## fct CoPt, uniaxially strained by +1.2% along [110]
LAK results
magnetic moment per atom: 1.24 μ_B/atom
experiment: unstrained CoPt (P4/mmm): net moment 1.2 μB/atom

## MgMnIr4Ga2 in #123
DFT-r2SCAN results
magnetic moment per atom: 0.00 μ_B/atom